Formula & Symmetry & System & Functional & Result & experiment \\
\hline
Y2Zn12Al5 & R-3m & - & r2SCAN & reflectance at 450 nm 71 %; reflectance at 550 nm 70 %; reflectance at 633 nm 69 %; reflectance at 650 nm 69 % & - \\
ordered Cs0.5K1.5Te & Pmc21 & - & r2SCAN+rVV10 & Bader volume averaged over Cs sites 42.6 Å³; Bader volume averaged over K sites 25.3 Å³; Bader volume averaged over Te sites 68.3 Å³ & - \\
MnFe2Co3 & P4/mmm & - & PBEsol & magnetic moment 2.26 Bohr magnetons per atom & - \\
InPS4 & I-4 & - & r2SCAN & E_f -0.51 eV/atom & - \\
ordered Mg0.4Hg0.2Zn0.4Te & R3m & - & r2SCAN & E_f -0.66 eV/atom & - \\
ordered Mg0.25Zn0.75O & Cmmm & - & HSE06 & computed VBM–CBM gap 3.12 eV & Mg0.25Zn0.75O (alloy, wurtzite, P63mc): band gap = 3.8 eV (film, 300 K, optical absorption) \\
YZr2Al & P4/mmm & - & HSE12 & B_0 80 GPa & - \\
AlRhIrO6 & P-31c & - & HSE06 & computed spin-resolved band gap (one channel) 3.19 eV & - \\
Tb4PtGa12 & Im-3m & - & r2SCAN & shear modulus 63 GPa; Young's modulus of elasticity 153 GPa & - \\
Ba2BiAsO6 & Fm-3m & - & rMS-RPBEl & E_f -1.80 eV/atom & - \\
ordered Hg0.25Cd0.75Se2 & R-3 & temperature: 600, bands: hse06, carriers: electrons, doping: 19 & strained cells' stresses (r2SCAN+rVV10) & longitudinal modulus used as AMSET input 84 GPa & - \\
K2PbUBr8 & P2/m & - & r2SCAN+U & width of the fully spin-polarized energy window below the VBM 0.06 eV; energy separation between the spin-up and spin-down conduction band minima 1.11 eV & - \\
Au3SiP7 & P21/m & - & r2SCAN & elastic modulus c46 -11.5 GPa & - \\
SrTiIr2Al & I-4m2 & - & r2SCAN & mean interband ε″ (800–2500 nm) 29 & - \\
L12 MnNi3 & Pm-3m & -1% uniaxial strain along [001] & MEAM (force field) & frequency of the lowest Γ-point optical mode (negative values denote imaginary frequencies) 210.4 1/cm & - \\
Zr8MnNi & C2/m & -0.75% uniaxial deformation along [010] & r2SCAN & volume 20.4 A^3/atom & - \\